crystal & symmetry & case & expt. & theory & remark & result \\
\hline
BaFe2(P2O7)2 & C2/c & - & - & r2SCAN+U & - & Curie–Weiss temperature -42 K \\
SrPtAs2O5 & Cmc21 & - & - & r2SCAN & - & ρ 5.94 g/cm³; energy above the lowest-energy combination of other phases 57 meV per atom; cohesion energy 4.75 eV/atom \\
rhombohedral AlLaO3 & No. 167 & ε_biax = +2% in the (10-10) plane, all other strains zero & - & r2SCAN & - & strain energy 11.18 meV per atom; mean in-plane stress σ∥ (positive = tensile) 8.608 GPa \\
orthorhombic Al2CaSr5O8F2 & No. 42 & Mg dopant on an Al site (Mg_Al) & - & HSE06 & further charges may be stable & (0/−) defect level above the top of the valence band 0.87 eV; (0/−) defect level below the bottom of the conduction band 5.12 eV \\
2L-NiPSe3 & - & - & - & r2SCAN+rVV10 & this method failed a lab check: work of separation & W_sep 0.274 J m-2 \\
α-GeTe & No. 160 & at p = 1 GPa & GeTe (Fm-3m) at ambient pressure: volume = 27.27 Å³/atom (diffraction) & PBEsol & - & atomic volume 26 Å³ per atom \\
ScHfFe2 & Fm-3m & - & - & r2SCAN & - & Sc 3d contribution to N(EF) in states per eV per Sc atom 0.41; Hf 5d contribution to N(EF) in states per eV per Hf atom 0.44; Fe 3d contribution to N(EF) in states per eV per Fe atom 1.66 \\
orthorhombic Cu5Si & No. 65 & - & - & r2SCAN & - & root-mean-square displacement of Cu along one axis at 298 K 0.083 Å; root-mean-square displacement of Si along one axis at 298 K 0.083 Å \\
wolframite-type VInO4 & - & - & - & HSE06 & - & computed E_gap 3.1 eV \\
cubic AlBiSr2O6 & No. 225 & - & - & r2SCAN & - & Al–O nearest-neighbor distance 1.91 Å; Bi–O nearest-neighbor distance 2.07 Å; Sr–O nearest-neighbor distance 2.81 Å \\
monoclinic RuCoSr3O6 & No. 15 & - & - & r2SCAN+U & - & dE_g/dP -14.3 meV/GPa; computed volumetric deformation potential of the energy gap 1.62 eV; computed hydrostatic deformation potential of the lowest direct gap (dE/d ln V) 1.81 eV; volume scaling exponent of the magnetic moment 0.03; bulk modulus of elasticity 113 GPa \\
SrSc2F8 & C2/m & Sr on Sc's site, in the growth that favours it most & - & r2SCAN with HSE06 band edges & further charges may be stable & E_form at the VBM (q = 0) 1.65 eV; E_form at the VBM (q = -1) 3.85 eV \\
cubic ErP & No. 225 & - & - & r2SCAN & - & unscreened Drude plasma frequency ħω_p 2.04 eV; lowest bulk plasmon energy 16.99 eV; solar-weighted absorptance of an optically thick sample 63 %; visible light transmission (VLT) through a 10 nm film 41 %; average interband contribution to Im(ε) in the 800–2500 nm range 6.5 \\
tetragonal NiYSi & No. 109 & - & - & SevenNet-0 (machine-learned potential) & - & elastic stiffness c44 29.66 GPa; νH 0.374; longitudinal acoustic velocity (polycrystalline average) 5.049 km/s; shear sound speed (polycrystalline) 2.268 km/s; Debye temperature from elastic wave velocities 290.0 K \\
monoclinic C14H18O7 & No. 4 & - & - & r2SCAN+rVV10 & - & density of states effective mass for electrons 8.9 m₀; effective density of states for electrons at T = 300 K 6.7e+20 per cm³; splitting between the lowest and second-lowest conduction bands 0.00 eV; mh* 27 m₀; hole DOS effective mass 14 m₀; effective DOS Nv (T = 300 K) 1.3e+21 per cm³ \\
monoclinic LaCO (010) & No. 12 & top layer LaCO, then LaCO, from the bulk band edges & - & HSE06 & - & surface ionisation energy 5.7 eV \\
cubic AuPtBa2 & No. 225 & - & - & r2SCAN & - & formation energy per atom -0.8 eV/atom \\
In0.125Al0.875N/Al0.3125Ga0.6875N on In0.125Ga0.875N(0001) & - & - & - & HSE06+SOC & - & conduction band step from the first layer to the second layer -0.370 eV; computed Eg(first layer) 4.16 eV; computed Eg(second layer) 3.56 eV \\
trigonal Hg3Pb3S4Se2 & No. 156 & - & - & HSE06 & - & formation energy per atom -0.3 eV/atom \\
tetragonal KTlC4N4 & No. 88 & - & - & r2SCAN & - & K-projected mean phonon frequency 84 cm^-1; Tl-projected mean phonon frequency 78 cm^-1; C-projected mean phonon frequency 625 cm^-1; N-projected mean phonon frequency 478 cm^-1 \\
monoclinic BiO2 & No. 15 & conduction electrons & - & r2SCAN+SOC & - & thermopower at 300 K for a doping level of 1e+18 cm⁻³ -534 uV/K; thermopower at 300 K for a doping level of 1e+19 cm⁻³ -338 uV/K; thermopower at 300 K for a doping level of 1e+20 cm⁻³ -156 uV/K; thermopower at 300 K for a doping level of 1e+21 cm⁻³ -38 uV/K \\
monoclinic Cr2F5 & No. 15 & double counting: fixed, bands: r2scan, kelvin: 600 & - & r2SCAN+DMFT at 600 K with a fixed double counting & - & relative DMFT spectral weight of the magnetic ions at the poorer gap edge (taken as 0 for no gap or a gap set by a wide band) 1 % \\
NiGa5 & I4/mcm & (101) surface, ending in half a plane of Ga over Ga & - & r2SCAN & - & direction-averaged surface stress (tensile positive) 1.7 N/m \\
trigonal Zn3CuMg & No. 164 & - & - & r2SCAN & - & formation energy per atom -0.1 eV/atom \\
tetragonal CrGeON & No. 123 & - & - & r2SCAN & - & optical absorption per unit volume of a small spherical particle in water between 400 and 700 nm 33 μm²/μm³; optical absorption per unit volume of a small spherical particle in water between 700 and 1350 nm 4.0 μm²/μm³ \\
NbPd3Pt4 & I4/mmm & - & - & r2SCAN & - & average interband contribution to Im(ε) in the 800–2500 nm range 72 \\
monoclinic Ce2TlCs3Se6 & No. 12 & - & - & r2SCAN+rVV10 shifted to the HSE06 gap & - & long-wavelength refractive index 2.54; high-frequency dielectric constant ε∞ 6.48; refractive index at 589 nm 3.03; long-wavelength birefringence 0.290; birefringence (λ = 589 nm) 0.348; photon energy at which the direct absorption coefficient reaches 1 μm⁻¹ 1.39 eV \\
hexagonal CoTi3Zr3As2 & No. 189 & - & - & r2SCAN & - & Drude plasma energy ħΩ_p 2.77 eV; r.m.s. Fermi speed 2.25 ×10⁵ m/s; bulk resistivity × electron mean free path 15.4 ×10⁻¹⁶ Ω m²; minimum plasma frequency 1.84 eV; highest plasma frequency ωp in any direction 4.03 eV; best-axis ρλ 7.42 ×10⁻¹⁶ Ω m² \\
LaNi4Zn & Cmmm & - & - & r2SCAN & - & Zn 3d orbital occupancy per atom 9.9; EF-referenced center of mass of the occupied Zn 3d partial DOS -7.32 eV \\
rhombohedral ZrIn3Y3Se8 & No. 166 & - & - & r2SCAN+SOC & The undoped crystal's own electrons and holes change the coefficient by 10 μV/K or more up to 10¹⁸ per cm³ at 300 K, up to 10¹⁹ at 600 K and up to 10¹⁹ at 900 K, and the second set's often at heavier doping and lower temperature too. Those values hang on the gap, and on giving electrons and holes the same relaxation time. r2SCAN usually makes a gap too narrow. HSE06 gives these bands a gap of 0.48 eV & thermoelectric power of the undoped crystal parallel to the a axis at 300 K -51 uV/K; thermoelectric power of the undoped crystal parallel to the a axis at 600 K -33 uV/K; thermoelectric power of the undoped crystal parallel to the a axis at 900 K -20 uV/K; undoped c-axis Seebeck coefficient at 300 K 451 uV/K; undoped c-axis Seebeck coefficient at 600 K 289 uV/K; undoped c-axis Seebeck coefficient at 900 K 234 uV/K \\
trigonal Na2K3RbAs2 & No. 156 & neutral Na vacancy (V_Na) (site 1 of 2), 32-atom supercell, referenced to the pure elements & - & PET-OMat-S (machine-learned potential) & - & formation enthalpy 1.0 eV \\
Au(100)/single-layer MoSSe (S side down) & - & - & - & r2SCAN+rVV10 & - & unrelaxed separation energy per unit area 0.753 J m-2; vertical separation dz at the interface 2.63 Å; contact work function 5.18 eV; vacuum-level shift ΔE_vac upon sheet adsorption -0.959 eV \\